1. orthorhombic ordered Mg0.25Cd0.75S0.5Te0.5 (Fmm2): r²SCAN mean atomic volume 29.4 Å3/atom
2. Hf2CAs2 (P-3m1): r²SCAN mean atomic volume 19.0 Å3/atom
3. tetragonal ordered In0.8Al0.2Sb (I-4m2): GGA-PBEsol mean atomic volume 33.5 Å3/atom
4. RbSrMnI5 (C2/c): r2SCAN+U+rVV10 mean atomic volume 46.1 Å3/atom
5. hexagonal Ti4AlCN2 (P63/mmc): r²SCAN mean atomic volume 11.4 Å3/atom
6. CaHg3As6O18Br2 (P-1): r2SCAN+rVV10 mean atomic volume 14.3 Å3/atom
7. trigonal NbW4Mo (P3m1): PET-OMat-S (machine-learned potential) mean atomic volume 16.4 Å3/atom
8. cubic Ra2ScCmO6 (Fm-3m): r²SCAN mean atomic volume 15.7 Å3/atom
9. tetragonal TaRuRh2 (P4/mmm): r²SCAN mean atomic volume 14.4 Å3/atom
10. monoclinic Li4VI6F (Cm): r2SCAN+U+rVV10 mean atomic volume 29.2 Å3/atom
11. RaSnO3 (Pm-3m): HSE mean atomic volume 14.5 Å3/atom
12. Na4CuPd3O8 (C2/m): r2SCAN+U mean atomic volume 11.5 Å3/atom
13. trigonal silver dicyanamide (AgC2N3): GGA-PBEsol mean atomic volume 14.5 Å3/atom; vs experiment: AgC2N3 (Pnma): volume 14.53 Å³/atom (diffraction)
14. Li2Ba3TaO6 (P-3m1): r²SCAN mean atomic volume 17.1 Å3/atom
15. orthorhombic Sr2SnSe3F2 (Pnma): r²SCAN mean atomic volume 23.0 Å3/atom; vs experiment: volume 22.67 Å³/atom (diffraction)
16. hexagonal ditungsten nitride (P63/mmc), biaxial ε∥ = +1.5%, (10-10) plane: LDA mean atomic volume 12.0 Å3/atom